Task: estimate the PBEsol result for MgV2S3 in R-3c.
Answer: mass per unit volume 4.06 g/cc and decomposition energy ΔEd (compound minus competing phases) 173 meV atom⁻¹

Task: estimate the r2SCAN result for Cu2Au6Al in Fmmm.
Answer: reflectivity at 450 nm 51 %, reflectivity at 550 nm 61 %, reflectivity at 633 nm 82 % and reflectivity at 650 nm 84 %

Task: estimate the r2SCAN result for Ga3Mo on a-Al2O3 (remark: a learned potential made the glass; this method failed a lab check: effective work function on HfO₂).
Answer: effective workfunction Φ_eff 3.976 eV

Task: estimate the r2SCAN result for V3MoFe2 in P4/mmm.
Answer: EFG tensor eigenvalue Vzz for Mo 5.72 ×10²¹ V/m², EFG asymmetry parameter η at the Mo site 0.00, magnitude of the Mo quadrupole coupling constant 3.04 MHz, highest Mo NQR frequency 0.913 MHz, EFG tensor eigenvalue Vzz for Fe -1.68 ×10²¹ V/m² and EFG asymmetry parameter η at the Fe site 0.00

Task: estimate the r2SCAN+U+rVV10 result for Tl2Co3F8 in C2/m.
Answer: ΔE_hull 62 meV atom⁻¹, mass per unit volume 5.84 g/cc and formation energy with SOC -2.141 eV/atom

Q: What does r2SCAN give for Ni2PtAl2Si in P-3m1?
A: The magnetic moment per atom is 0.00 Bohr magnetons per atom.

Task: estimate the HSE06 result for Li3UN3 in Pm-3m.
Answer: calculated smallest direct gap 0.98 eV, calculated band gap including spin-orbit coupling 0.98 eV, mass per unit volume 6.17 g/cc and decomposition energy ΔEd (compound minus competing phases) -91 meV atom⁻¹

Q: What does HSE06 give for BeGa2I4 in Cm?
A: The calculated smallest direct gap is 3.23 eV, the calculated band gap including spin-orbit coupling is 2.70 eV and the calculated direct band gap with SOC is 3.00 eV.

Q: What does r2SCAN+U shifted to the HSE06 gap give for SrCo2(AsO4)2 in R-3?
A: The long-wavelength limit of the optical refractive index n∞ is 1.86, the electronic contribution to the dielectric constant is 3.47, the refractive index at a wavelength of 589 nm is 1.90, the long-wavelength birefringence is 0.015, the birefringence at 589 nm is 0.018 and the Abbe coefficient is 38.

Q: What does HSE12s give for Au2CdGeTe4 in I-42m?
A: The calculated energy band gap is 0.00 eV.

Task: estimate the vdW-DF2 result for Al2SiO4(OH)2 in Pnma.
Answer: bulk modulus B 143 GPa

Q: What does HSE06 + SOC give for Si7C in P-43m?
A: The electrical conductivity per relaxation time σ/τ of the undoped material at 300 K is 0.026 ×10¹⁸ per Ω m s, the electrical conductivity per relaxation time σ/τ of the undoped material at 600 K is 0.53 ×10¹⁸ per Ω m s and the electrical conductivity per relaxation time σ/τ of the undoped material at 900 K is 1.9 ×10¹⁸ per Ω m s.

Q: What does r2SCAN give for ordered Cu2Se2.5S0.5 in Pmmn?
A: The average Bader volume per Cu atom is 12.6 Å3, the average Bader volume per Se atom is 24.2 Å3 and the average Bader volume per S atom is 21.5 Å3.

Q: What does PBEsol give for Zr3VN2 in Amm2?
A: The E_form is -1.23 eV/atom.

Task: estimate the r2SCAN result for RbSr2OsO5 in Immm.
Answer: E(VB) − E(VB−1) in the spin channel of the valence-band maximum 0.03 eV

Task: estimate the HSE06+BSE result for ordered Ba0.25Sr0.75O in Pm-3m (biaxial ε∥ = -1%, (001) plane).
Answer: index of refraction at 589 nm (excitons included) 2.013

Q: What does HSE06 give for CaCu2TiO4 in P2/c?
A: The calculated smallest direct gap is 3.02 eV, the mass per unit volume is 4.42 g/cc and the decomposition energy ΔEd (compound minus competing phases) is 41 meV atom⁻¹.

Task: estimate the r2SCAN result for Cr3Rh4Si in I4/mmm.
Answer: occupation n_3d per Cr atom 4.9, EF-referenced center of mass of the occupied Cr 3d partial DOS -1.95 eV, occupation n_4d per Rh atom 8.3, EF-referenced center of mass of the occupied Rh 4d partial DOS -2.94 eV, occupation n_3p per Si atom 2.8 and EF-referenced center of mass of the occupied Si 3p partial DOS -4.61 eV

Q: What does r2SCAN give for TlNi2S3 in P-3m1?
A: The EFG tensor eigenvalue Vzz for Tl is -19.1 ×10²¹ V/m², the EFG asymmetry parameter η at the Tl site is 0.00, the EFG tensor eigenvalue Vzz for S is -4.18 ×10²¹ V/m², the EFG asymmetry parameter η at the S site is 0.16, the magnitude of the S quadrupole coupling constant is 7.02 MHz and the highest S NQR frequency is 3.52 MHz.

Q: What does r2SCAN+rVV10 give for C36H20F8N4O8 in P-1?
A: The occupation n_2p per C atom is 2.5, the C 2p-band center vs. VBM (occupied states) is -5.29 eV, the occupation n_1s per H atom is 0.6, the H 1s-band center vs. VBM (occupied states) is -6.32 eV, the occupation n_2p per O atom is 4.7 and the O 2p-band center vs. VBM (occupied states) is -2.89 eV.

Q: What does HSE06 + SOC give for holes in TaVO5 in Pnma?
A: The max. power factor/τ (T = 300 K) is 13 ×10¹⁰ W/(m K² s), the max. power factor/τ (T = 600 K) is 20 ×10¹⁰ W/(m K² s) and the max. power factor/τ (T = 900 K) is 24 ×10¹⁰ W/(m K² s).

Task: estimate the r2SCAN+rVV10 result for C7H6FNO in P21/c.
Answer: mh at 6° to [100] 3.1 mₑ, mh* (∥ b) 17 mₑ and mh* (6° from c*) 41 mₑ

Q: What does r2SCAN give for AuCd-type MoPt?
A: The phonon energy at which the cumulative resistivity at 77 K reaches 50% of its total is 18 meV.

Q: What does r2SCAN give for Zr2Ta3Ge4 in P21/c?
A: The mass per unit volume is 10.77 g/cc, the decomposition energy ΔEd (compound minus competing phases) is -54 meV atom⁻¹, the atomization energy per atom is 6.32 eV/atom and the electronic DOS g(EF) is 0.33 per eV per atom.

Task: estimate the r2SCAN result for BaCoOS in Cmcm.
Answer: antiferromagnetic transition temperature 183 K, TMF 483 K and paramagnetic Curie–Weiss temperature -526 K
As measured, it has a Néel temperature of 222 K (from specific heat and magnetic susceptibility).

Q: What does r2SCAN+rVV10 give for Ba2AgSb in Fm-3m (at a temperature of 300 K)?
A: The 100 × F_cubic/F_harmonic at classical thermal displacements is 24, the percentage of the inverse lifetime of heat-carrying phonons due to four-phonon collisions is 20 and the wave-like tunneling share of κL in percent is 8.

Q: What does r2SCAN give for Cu2CdSiTeS3 in Cm?
A: The Te 5s-band center vs. VBM (occupied states) is -11.58 eV, the occupation n_5p per Te atom is 4.7, the Te 5p-band center vs. VBM (occupied states) is -3.01 eV, the occupation n_3p per S atom is 4.9 and the S 3p-band center vs. VBM (occupied states) is -4.24 eV.

Task: estimate the r2SCAN with HSE06 band edges result for a vacancy on the oxygen sublattice (V_O) in β-Ca2SiO4 in P21/c (4e position (0.15, 0.17, 0.14), grown under conditions most conducive to this defect).
Answer: formation energy in the +2 charge state with the Fermi level at the valence band maximum -6.19 eV, formation energy in the +1 charge state with the Fermi level at the valence band maximum -1.79 eV, formation energy in the 0 charge state with the Fermi level at the valence band maximum 1.21 eV, formation energy in the -1 charge state with the Fermi level at the valence band maximum 7.35 eV and formation energy in the -2 charge state with the Fermi level at the valence band maximum 14.15 eV

Q: What does rVV10 give for a sheet of ZrPt2Se4Te2 in Cm (2 layers)?
A: The cleavage energy Ecl is 0.48 J m-2.

Task: estimate the r2SCAN+U result for NiC2O4 in P21/c.
Answer: average on-site IFC (Ni) 198 N/m, average on-site IFC (C) 891 N/m and average on-site IFC (O) 448 N/m

Task: estimate the optB88-vdW result for In2AlP2As in Cm.
Answer: CBM effective mass 0.06 mₑ

Q: What does r2SCAN give for CrVSe3 in R-3?
A: The magnitude of the V quadrupole coupling constant is 6.09 MHz, the highest V NQR frequency is 1.31 MHz, the EFG tensor eigenvalue Vzz for Se is -10.0 ×10²¹ V/m² and the EFG asymmetry parameter η at the Se site is 0.42.